Computed values

[BLYP] Ag₇AsS₆ (P2₁3) (remark: it relaxed far from the starting structure): E_form = -0.1 eV atom⁻¹ [experimental value: formation enthalpy = -201.9 kJ/mol (powder, 298 K, EMF with solid electrolyte)]
[HSE06 hybrid DFT] KNaNi₂O₄ (P1): E_form = -1.3 eV atom⁻¹
[MS-B86bl] Ti₂Co₃Ir (R-3m): E_form = -0.4 eV atom⁻¹
[r2SCAN meta-GGA] Y2AgSn3 (Fmmm): E_form = -0.5 eV atom⁻¹
[r2SCAN+U+rVV10] CoInF₇ (P2₁): E_form = -2.2 eV atom⁻¹
[PET-OMat-S (machine-learned potential)] CdHg₃S₂SeTe (Amm2): E_form = -0.2 eV atom⁻¹
[r2SCAN meta-GGA] Sc₃Hf₆Ir₆PdPt₂Bi₃Sb₆ (Imm2): E_form = -1.0 eV atom⁻¹
[GAM] Sc₃Ir₂Sn₃ (P-62m): E_form = -0.6 eV atom⁻¹
[r2SCAN meta-GGA] Ba₂Pt₃ (Cmce): E_form = -0.9 eV atom⁻¹
[r2SCAN+rVV10] K₂TlLaI₆ (R3): E_form = -1.5 eV atom⁻¹
[r2SCAN meta-GGA] LiNpO₄ (P2₁/c): E_form = -2.6 eV atom⁻¹
[HSE06 hybrid DFT] LuInV₂O₈ (I-4m2): E_form = -2.6 eV atom⁻¹
[r2SCAN meta-GGA] PZT 80/20 (Cm): E_form = -2.7 eV atom⁻¹
[HSE06+D3] RuNbO₅ (P-1): E_form = -1.7 eV atom⁻¹
[DFT (PBEsol)] CaMgIn (P4/nmm): E_form = -0.4 eV atom⁻¹
[r2SCAN+U] BaMn(BO3)2 (R-3): E_form = -2.6 eV atom⁻¹
[r2SCAN meta-GGA] Ba2Sr3Al5Ge (P-6m2): E_form = -0.4 eV atom⁻¹
[r2SCAN meta-GGA] HfIrFeB₂ (I-4m2): E_form = -0.5 eV atom⁻¹
[PET-OMat-S (machine-learned potential)] CaPdRhGe₂ (I-4m2): E_form = -0.7 eV atom⁻¹
[r2SCAN meta-GGA] PdCu₅Ga₂ (P-4m2): E_form = -0.2 eV atom⁻¹
[r2SCAN meta-GGA] CaFeIn3O4 (R-3m): E_form = -1.6 eV atom⁻¹
[r2SCAN+D3(BJ)] AlIn₃O₄Cl₄ (Fmm2): E_form = -1.9 eV atom⁻¹
[SG4] HfZr3S6 (C2/m) (remark: doubtful: it includes the strain energy of another functional's geometry): E_form = -1.7 eV atom⁻¹
[TPSS] SrMg₃Pd₂ (P6/mmm) (remark: doubtful: it includes the strain energy of another functional's geometry): E_form = -0.4 eV atom⁻¹
[r2SCAN+rVV10] Sr₃GeTe (Pnma): E_form = -1.1 eV atom⁻¹
[DFT-LDA] K₂ScBiTe₄ (P2/m): E_form = -1.0 eV atom⁻¹
[r2SCAN meta-GGA] ScTa2 (Fd-3m): E_form = 0.2 eV atom⁻¹
[r2SCAN meta-GGA] Li2CaO (P4/nmm): E_form = -1.6 eV atom⁻¹
[PET-OMat-S (machine-learned potential)] cupric iodide (C2/m) (remark: doubtful: it includes the strain energy of another functional's geometry): E_form = -0.2 eV atom⁻¹
[r2SCAN meta-GGA] Zn₂TeS (P-4m2): E_form = -0.7 eV atom⁻¹
[HSE06 hybrid DFT] HfZr₃C₄ (I4/mmm): E_form = -1.0 eV atom⁻¹
[HSE06+D3(BJ)] Zr₃NbSe₈ (P-6m2) (remark: doubtful: it includes the strain energy of another functional's geometry): E_form = -1.2 eV atom⁻¹